{"formula": "Ba2MgAl", "sg": "Imm2", "xc": "r2SCAN", "V/N [Å3/atom]": 37.3}
{"formula": "NbGe2", "sg": "Fddd", "xc": "r2SCAN+SOC", "V/N [Å3/atom]": 16.3}
{"formula": "Sc2CoNiZn2", "sg": "Pmma", "case": "superlattice with 2/2 periodicity", "xc": "r2SCAN", "V/N [Å3/atom]": 14.8}
{"formula": "HgSn2ZnTe4", "sg": "C2/m", "xc": "HSE06", "V/N [Å3/atom]": 28.6}
{"formula": "A15 V3Sn", "xc": "r2SCANh", "V/N [Å3/atom]": 16.3, "measured": "volume = 14.99 Å³/atom (diffraction)"}
{"formula": "AlB2-type ZrB2", "case": "uniaxially strained by +1% along [0001]", "xc": "r2SCAN", "V/N [Å3/atom]": 10.3, "measured": "unstrained ZrB2 (P6/mmm): volume = 10.18 Å³/atom (diffraction)"}
{"formula": "CuMoF6", "sg": "P-3", "xc": "PBEsol", "V/N [Å3/atom]": 13.4}
{"formula": "Mn5Ge4O18", "sg": "P-42_1m", "xc": "r2SCAN", "V/N [Å3/atom]": 9.2}
{"formula": "CMo2", "sg": "P-3m1", "xc": "WC", "V/N [Å3/atom]": 12.4}
{"formula": "LaAl", "sg": "P2_1/m", "xc": "MACE-MPA-0 (machine-learned potential)", "V/N [Å3/atom]": 29.7}
{"formula": "Ti6VNi5", "sg": "P2/m", "xc": "r2SCAN", "V/N [Å3/atom]": 13.7}
{"formula": "RbAuSe", "sg": "Cmcm", "xc": "PBEsol", "V/N [Å3/atom]": 32.0, "measured": "volume = 31.76 Å³/atom (diffraction)"}